Calculated properties

With r2SCAN, we obtain for monoclinic Ni3Pt in C2/m a g(EF) of 0.75 per eV per atom.

Calculations on rhombohedral Cd3Hg2Se5 in R3m ((10-10) in-plane biaxial strain of -1%) with Stillinger-Weber (force field) yield a strain energy Es of 1.718 meV/atom and a mean biaxial stress (tension positive) of -0.994 GPa.

With r2SCAN, we obtain for Ni50Co18Si32 glass (at.%) (remark: a learned potential made the glass; some cells are partly ordered; this method failed its lab check) a lattice thermal conductivity at 300 K of 0.83 W m⁻¹ K⁻¹.

Calculations on mobile holes (h⁺) in monoclinic ZnC4O4·2H2O in C2/c with r2SCAN+SOC (remark: The holes are so heavy that they may hop rather than move in bands, which the calculation assumes) yield a maximum PF/τ at 300 K of 9.0 ×10¹⁰ W/(m K² s), a maximum PF/τ at 600 K of 11 ×10¹⁰ W/(m K² s) and a maximum PF/τ at 900 K of 12 ×10¹⁰ W/(m K² s).

Calculations on tetragonal Al5P2As3 in I-4m2 (under an applied pressure of 4 GPa) with HLE17 yield a strong-absorption edge at α = 10 × 10⁴ cm⁻¹ of 3.819 eV, an optical reflectance for 589 nm light of 23.08 %, an index of refraction n for 589 nm light of 2.850, an extinction coefficient κ (λ = 589 nm) of 0.000, an index of refraction n for 193 nm light of 1.996 and an extinction coefficient κ (λ = 193 nm) of 2.838.

Calculations on monoclinic SrCaSn2S4 in P2/m with r2SCAN+rVV10 yield a theoretical minimum direct band gap with spin-orbit coupling of 1.39 eV.

With r2SCAN, we obtain for orthorhombic tantala in Pmmn an electron polaron coupling constant α of 2.00, an electron polaron stabilization energy of 170 meV, an electron-polaron mass m_pol of 0.83 m_0 and an average ħω_LO of 84 meV.

Calculations on conduction electrons in monoclinic LaTiNbO6 in C2 with r2SCAN+SOC (remark: The electrons are so heavy that they may hop rather than move in bands, which the calculation assumes) yield a maximum PF/τ at 300 K of 8.6 ×10¹⁰ W/(m K² s), a maximum PF/τ at 600 K of 12 ×10¹⁰ W/(m K² s) and a maximum PF/τ at 900 K of 12 ×10¹⁰ W/(m K² s).

With r2SCAN+rVV10 with HSE06 band edges, we obtain for a substitutional fluorine impurity at the tellurium site (F_Te) in monoclinic Cu2Ga2Te3S in C2 (2a site at x = 0, y = 0.73, z = 0, growth conditions giving the lowest defect formation energy) a formation energy for EF in the middle of the band gap of 1.98 eV.

With a dielectric-dependent hybrid+SOC, we obtain for Ca0.5Pb0.5Zr0.75Sn0.25O3/Ba0.5Sr0.5HfO3 on SrHf0.75Ti0.25O3(001) a valence band offset (Ca0.5Pb0.5Zr0.75Sn0.25O3 relative to Ba0.5Sr0.5HfO3) of 1.39 eV, a theoretical energy gap of Ca0.5Pb0.5Zr0.75Sn0.25O3 of 4.42 eV and a theoretical energy gap of Ba0.5Sr0.5HfO3 of 6.00 eV.

With DSH, we obtain for monoclinic Ag3InP2O8 in C2/m ((001) in-plane biaxial strain of +3%) a theoretical E_gap of 4.2 eV.

Calculations on the Cu(100) (Fm-3m)/Bi2GeO5(100) (Cmc21) interface with r2SCAN+rVV10 with HSE06 band edges (remark: this method failed a lab check: a barrier's change between two metals on one substrate) yield a ΦBn of 0.596 eV and a ΦBp of 2.94 eV.

Calculations on chalcopyrite copper gallium diselenide with r2SCAN+SOC (remark: The undoped crystal's own electrons and holes change the coefficient by 10 μV/K or more up to 10¹⁸ per cm³ at 600 K and up to 10¹⁹ at 900 K, and the second set's often at heavier doping and lower temperature too. Those values, of which some even have their sign reversed, hang on the gap, and on giving electrons and holes the same relaxation time. r2SCAN usually makes a gap too narrow. HSE06 gives these bands a gap of 1.30 eV) yield a Seebeck coefficient S (undoped, DOS scattering, 300 K) of -899 μV K⁻¹, a Seebeck coefficient S (undoped, DOS scattering, 600 K) of -436 μV K⁻¹ and a Seebeck coefficient S (undoped, DOS scattering, 900 K) of -275 μV K⁻¹.

With r2SCAN, we obtain for tetragonal Co2Pt9Zn in P4/mmm a Co-site μ_spin magnitude (incl. SOC) of 2.27 μB and a net spin magnetic moment including spin–orbit interaction of 5.64 μB per formula unit.

With r2SCAN with HSE06 band edges, we obtain for a lutetium self-interstitial (Lu_i) in orthorhombic Lu3AlO6 in Cmc21 (optimal growth conditions for forming the defect) a formation energy for EF in the middle of the band gap of 3.84 eV.

With r2SCAN, we obtain for tetragonal FeAu in P4/mmm a highest magnetic moment on any atom of 3.21 μB, a saturation magnetization of 1.21 T, a magnitude of the spin polarisation of the Fermi-level density of states of 51 % and a magnetic energy difference ΔE = E_other − EFM (lowest-energy other order) of 47 meV per magnetic atom. Experiment gives FeAu (P4/mmm) an ordered moment of 2.5 μB (film, for Fe).

With r2SCAN with HSE06 band edges, we obtain for antisite zinc on the indium sublattice (Zn_In) in monoclinic Cu2ZnIn2S5 in Cm (Wyck. 2a, frac. coords. 0.8 0 0.82) an acceptor level (0/−) above Ev of 0.09 eV and an acceptor level (0/−) below Ec of 1.07 eV.

With r2SCAN, we obtain for Na9O2Br3 in P-3m1 a nearest-neighbour Na–O distance of 2.25 Å and a nearest-neighbour Na–Br distance of 3.20 Å.

Calculations on hexagonal MnRhAs in P-62m with r2SCAN yield a B0 of 147 GPa. In the lab, MnRhAs (P-62m) shows a bulk modulus of 117.2 GPa (high-pressure X-ray diffraction).

With r2SCAN, we obtain for orthorhombic Y6Cu5 in Immm an Y 4d orbital occupancy per atom of 2.2, a mean energy of the filled yttrium 4d states measured from the Fermi level of -1.83 eV, a Cu 3d orbital occupancy per atom of 9.7 and a mean energy of the filled copper 3d states measured from the Fermi level of -3.24 eV.

Calculations on cubic MoPt3 in Pm-3m with r2SCAN yield a ρ of 18.35 g/cc, an average nearest-neighbor distance of 2.793 Å, a lattice constant a of 3.950 Å and a mean distance between the molybdenum site and the 12 closest atoms of 2.793 Å.

Calculations on a substitutional chlorine impurity at the sulfur site (Cl_S) in rhombohedral lithium ytterbium sulfide in R-3m (1 out of 14) with PET-OMat-S (machine-learned potential) yield a substitution energy of 0.1 eV.

Calculations on tetragonal W2Ru5ZnB2 in P4/mbm with r2SCAN yield an interband part of Im ε(ω) at a photon energy of 0.5 eV of 35, an interband part of Im ε(ω) at a photon energy of 0.75 eV of 22, an interband part of Im ε(ω) at a photon energy of 1 eV of 27, an interband part of Im ε(ω) at a photon energy of 1.25 eV of 34, an interband part of Im ε(ω) at a photon energy of 1.5 eV of 36 and an interband part of Im ε(ω) at a photon energy of 2 eV of 25.

Calculations on monoclinic Tl3Ce2VSe6 in C2/m with r2SCAN+rVV10 yield a formation energy of -1.3 eV/atom.

With r2SCAN, we obtain for Ta2GaC MAX phase in P63/mmc a λ of 0.44, a partial λ of the lowest three phonon branches relative to λ_tot of 19 %, a superconducting transition temperature of 0.69 K, an anisotropic superconducting transition temperature of 0.74 K, a McMillan superconducting critical temperature of 0.80 K and a superconducting transition temperature from the Allen–Dynes formula of 0.81 K.

With r2SCAN with HSE06 band edges, we obtain for an oxygen self-interstitial (O_i) in trigonal Fr3Lu(PO4)2 in P-3m1 a donor level (+/0) above Ev of 1.11 eV, a donor level (+/0) below Ec of 4.97 eV, an acceptor level (0/−) above Ev of 3.38 eV, an acceptor level (0/−) below Ec of 2.70 eV, a double acceptor level (−/2−) above Ev of 4.51 eV and a double acceptor level (−/2−) below Ec of 1.57 eV.

With r2SCAN, we obtain for Ba2InSbO6 in Fm-3m an energy above the convex hull of 0.0 meV/atom, a cohesive energy of the solid of 5.02 eV/atom, a ρ of 7.08 g/cc and a heat of formation with spin-orbit effects included of -2.404 eV/atom. When Ba2InSbO6 (tetragonal) is measured, the density is 7.33 g/cm³.

Calculations on interstitial Rb in RbHfF5 in Cmce (in the growth that favours it most) with r2SCAN with HSE06 band edges (remark: further charges may be stable) yield a formation energy E_f of the defect with charge +1 for a Fermi level at the top of the valence band of -4.67 eV and a formation energy E_f of the defect with charge 0 for a Fermi level at the top of the valence band of 2.73 eV.

With r2SCAN, we obtain for Y3Ni8Pt in R3m an Y 4d partial density of states at the Fermi level per eV per Y atom of 0.37, a Ni 3d partial density of states at the Fermi level per eV per Ni atom of 0.66 and a Pt 5d partial density of states at the Fermi level per eV per Pt atom of 0.31.

With HSE06, we obtain for trigonal Ni2CuMg3 in P-3m1 a lowest zone-center optical phonon frequency (negative if imaginary) of 104.6 cm^-1.

With PBEsol, we obtain for tetragonal Au2CuTiTe4 in I-42m (remark: without LO-TO splitting) a highest Γ-point phonon frequency of 271 cm^-1.

Calculations on rhombohedral TlUF6 in R-3 with SevenNet-0 (machine-learned potential) yield an elastic stiffness constant C44 of 3.09 GPa, a VRH Poisson's ratio of 0.333, a longitudinal acoustic velocity (polycrystalline average) of 1.839 km s⁻¹, a vt (polycrystal) of 0.921 km s⁻¹ and a Debye temperature from elastic wave velocities of 115.5 K.